DFT results

La3BiNTe (P21/m) by r2SCAN+rVV10 → resistivity times mean free path along worst axis 53.2 ×10⁻¹⁶ Ω m²
CaSnGe₂O₆ (C2/c, #15) by r2SCAN shifted to the HSE06 gap → theoretical onset above band gap 0.17 eV, onset of direct absorption at 10 per μm 3.66 eV, direct absorption at 589 nm 0.00 per μm, efficiency of an ideal solar cell 0.5 μm thick by direct absorption 7.2 %
Sr3Ca4Sn3N2 (Cmmm) by DFT (r2SCAN) → resistivity times mean free path along worst axis 263 ×10⁻¹⁶ Ω m²
PuSe (R3̄m, #166) by DFT (r2SCAN) → electrons per atom (filled shells, Pu 6d) 2.1, electrons per atom (filled shells, Pu 5f) 5.5, band centre from the Fermi level (filled shells, Pu 5f) -1.07 eV, electrons per atom (filled shells, Se 4p) 4.2, band centre from the Fermi level (filled shells, Se 4p) -4.37 eV
PdP₂O₆ (Pmna, #53), holes by HSE06 with spin–orbit coupling (remark: The holes are so heavy that they may hop rather than move in bands, which the calculation assumes) → Seebeck coefficient at 600 K (doping 1e+18 per cm³) 828 μV/K, Seebeck coefficient at 600 K (doping 1e+19 per cm³) 630 μV/K, Seebeck coefficient at 600 K (doping 1e+20 per cm³) 431 μV/K, Seebeck coefficient at 600 K (doping 1e+21 per cm³) 231 μV/K
BePt/ZrO₂ by DFT (r2SCAN) (remark: a learned potential made the glass) → work function of the parted electrode 4.269 eV, unrelaxed work of separation 2.634 J/m²
Sc₂ZrPd₄Si₄ (Immm, #71) by DFT (r2SCAN) → volume 16 Å³ per atom
leucophanite (NaCaBeSi₂O₆F) by DFT (r2SCAN) → volume 11 Å³ per atom [expt.: volume 11.37 Å³/atom (diffraction)]
BiSbTe₃ (R3m, #160), Sb vacancy (V_Sb) by r2SCAN+rVV10 with HSE06 band edges (remark: further charges may be stable) → transition level above valence band (+1/-3) 0.03 eV, transition level below conduction band (+1/-3) 0.61 eV
LiEuPS₄ (I4₁/acd, #142) by hybrid DFT (HSE06) → electronic permittivity 4.14, refractive index 2.04, birefringence 0.023, reflectance below the gap 0.116, electronic polarisability 19.9 Å³ per formula unit
2H-WS2 (P63/mmc), interstitial S, in the growth that favours it most by r2SCAN+rVV10 with HSE06 band edges (remark: further charges may be stable) → formation energy with Fermi level at valence band top (charge 0) 2.84 eV, formation energy with Fermi level at valence band top (charge -1) 4.73 eV, formation energy with Fermi level at valence band top (charge -2) 7.09 eV
BaSrCa4 (F-43m) by DFT (r2SCAN) → colour CIELAB (L*) 88, colour CIELAB (a*) -3, colour CIELAB (b*) 4, colour CIELAB (C*) 4
BaLa₈CoSi₆O₂₆ (P1, #1) by r2SCAN+U → field gradient Vzz (Ba) -9.81 ×10²¹ V/m², field gradient's asymmetry (Ba) 0.02, quadrupole coupling size (Ba) 56.0 MHz, highest NQR line (Ba) 28.0 MHz, field gradient Vzz (Co) -6.35 ×10²¹ V/m², field gradient's asymmetry (Co) 0.57
Heusler Ni₂VGa by DFT (r2SCAN) → bulk modulus 206 GPa
LaMg2GaGe (I4mm) by DFT (r2SCAN) → elastic constant (C11) 112 GPa, elastic constant (C12) 37.6 GPa, elastic constant (C13) 38.5 GPa, elastic constant (C33) 103 GPa, elastic constant (C44) 45.3 GPa, elastic constant (C66) 48.5 GPa
YLuO₃/KNbO₃ interface, pseudomorphic on KNb₀.₇₅Sb₀.₂₅O₃(001) by a dielectric-dependent hybrid with spin–orbit coupling (remark: this method failed a lab check: barrier for electrons) → electron barrier from the first layer into the second -3.638 eV